Simulation summary

In experiments on Be4B (P4/nmm), the shear modulus is 135 GPa (ceramic, contains BeO and BeB2 impurities, some porosity) and the Poisson's ratio is 0.094 (ceramic, 1.5% voids). At the AM05 level, Be4B (P4/nmm) shows an effective isotropic shear modulus μ of 152 GPa, an aggregate Young's modulus of 335 GPa, a polycrystalline Poisson's ratio ν of 0.102, a C11 of 378 GPa, a C12 of -14.5 GPa and a C13 of 57.4 GPa.
Experimentally, GaAsO4 (P3121) has a C11 of 59.3 GPa (by Brillouin spectroscopy, on a single crystal) and a C12 of 21.1 GPa (single crystal, Brillouin spectroscopy). According to r2SCAN0, alpha-GaAsO4 has an effective isotropic shear modulus μ of 24.2 GPa, an aggregate Young's modulus of 59.5 GPa, a polycrystalline Poisson's ratio ν of 0.229, a C11 of 55.5 GPa, a C12 of 20.7 GPa and a C13 of 22.4 GPa.
At the r2SCAN meta-GGA level, hexagonal La2O3 (P-3m1) shows an effective isotropic shear modulus μ of 42.5 GPa, an aggregate Young's modulus of 114 GPa, a polycrystalline Poisson's ratio ν of 0.344, a C12 of 126 GPa, a C44 of 63.6 GPa and a C66 of 42.8 GPa.
As measured, Sn (Fd-3m) has a C11 of 69 GPa (cubic, single crystal) and a C12 of 29 GPa (diamond). As measured, Sn (I41/amd) has a Young's modulus of 44.3 GPa (tensile) and a Poisson's ratio of 0.33 (293 K, annealed). As measured, Sn (tetragonal, I41/amd) has a shear modulus of 18.4 GPa. At the optB86b-vdW level, diamond cubic Sn shows an effective isotropic shear modulus μ of 20.6 GPa, an aggregate Young's modulus of 52.4 GPa, a polycrystalline Poisson's ratio ν of 0.275, a C11 of 57.9 GPa, a C12 of 29.3 GPa and a C13 of 29.3 GPa.
In experiments on Al2FeO4 (Fd-3m), the shear modulus is 84.5 GPa (hercynite, spinel, single crystal, 298 K), the Poisson's ratio is 0.324 (spinel, 298 K, Hill average from single-crystal constants, ultrasonic pulse), the C11 is 266 GPa (single crystal, MHz ultrasonics) and the C12 is 182.5 GPa (single crystal, MHz ultrasonics). At the B3LYP level, hercynite (Al2FeO4) shows an effective isotropic shear modulus μ of 87.9 GPa, an aggregate Young's modulus of 230 GPa, a polycrystalline Poisson's ratio ν of 0.307, a C11 of 267 GPa, a C12 of 164 GPa and a C13 of 164 GPa.
At the vdW-DF-cx level, euclase (BeAlSiO5H) shows an effective isotropic shear modulus μ of 92.2 GPa, an aggregate Young's modulus of 228 GPa, a polycrystalline Poisson's ratio ν of 0.237, a C11 of 274 GPa, a C12 of 81.1 GPa and a C13 of 96.7 GPa.
Experiment gives Ni2SiO4 (Fd-3m) a shear modulus of 106 GPa (spinel, single crystal, 298 K), a C11 of 366 GPa (spinel, single crystal, 298 K) and a C12 of 155 GPa (single crystal, 293 K, Brillouin spectroscopy). Experiment gives Ni2SiO4 (olivine, Pnma) a Poisson's ratio of 0.29 (single crystal, 298 K, Hill average of single-crystal constants, Brillouin scattering). At the AM05 level, Ni2SiO4 spinel shows an effective isotropic shear modulus μ of 88.9 GPa, an aggregate Young's modulus of 235 GPa, a polycrystalline Poisson's ratio ν of 0.319, a C11 of 347 GPa, a C12 of 150 GPa and a C13 of 150 GPa.
At the GGA-PBEsol level, Cu4YBa2O8 (Cmmm) shows an effective isotropic shear modulus μ of 47.1 GPa, an aggregate Young's modulus of 125 GPa, a polycrystalline Poisson's ratio ν of 0.329, a C11 of 278 GPa, a C12 of 86.4 GPa and a C13 of 116 GPa.
In the lab, Rh (Fm-3m) shows a shear modulus of 153 GPa, a Young's modulus of 378 GPa (fcc, 293 K, dynamic), a Poisson's ratio of 0.26 (polycrystal, 295 K), a C11 of 413 GPa (single crystal) and a C12 of 194 GPa (single crystal). According to RPBE, fcc Rh has an effective isotropic shear modulus μ of 144 GPa, an aggregate Young's modulus of 359 GPa, a polycrystalline Poisson's ratio ν of 0.250, a C11 of 385 GPa, a C12 of 167 GPa and a C13 of 167 GPa.
In the lab, In5RhCe (P4/mmm) shows a C11 of 146.7 GPa (tetragonal HoCoGa5 type, single crystal, 300 K, resonant ultrasound spectroscopy), a C12 of 45.8 GPa (tetragonal HoCoGa5 type, single crystal, 300 K, resonant ultrasound spectroscopy) and a C13 of 54 GPa (tetragonal HoCoGa5 type, single crystal, 300 K, resonant ultrasound spectroscopy). At the AM05 level, In5RhCe (P4/mmm) shows an effective isotropic shear modulus μ of 46.9 GPa, an aggregate Young's modulus of 118 GPa, a polycrystalline Poisson's ratio ν of 0.255, a C11 of 147 GPa, a C12 of 38.2 GPa and a C13 of 53.4 GPa.
Experimentally, CaF2 (Fm-3m) has a shear modulus of 42.7 GPa (polycrystal, 298 K, Hill average computed from single-crystal elastic constants), a Young's modulus of 110 GPa (295.5 K, Hill average of single-crystal constants), a Poisson's ratio of 0.28 (single crystal, typical value), a C11 of 164.4 GPa (cubic, single crystal, 298 K) and a C12 of 47 GPa (single crystal, 298 K). At the GGA-PBE level, alpha-CaF2 shows an effective isotropic shear modulus μ of 38.0 GPa, an aggregate Young's modulus of 98.0 GPa, a polycrystalline Poisson's ratio ν of 0.290, a C11 of 154 GPa, a C12 of 39.5 GPa and a C13 of 39.5 GPa.
In experiments on Ru4LaSb12 (Im-3), the C11 is 167.6 GPa (single crystal, 77 K, ultrasound). At the AM05 level, Ru4LaSb12 (Im-3) shows an effective isotropic shear modulus μ of 53.9 GPa, an aggregate Young's modulus of 138 GPa, a polycrystalline Poisson's ratio ν of 0.283, a C11 of 210 GPa, a C12 of 53.9 GPa and a C13 of 53.9 GPa.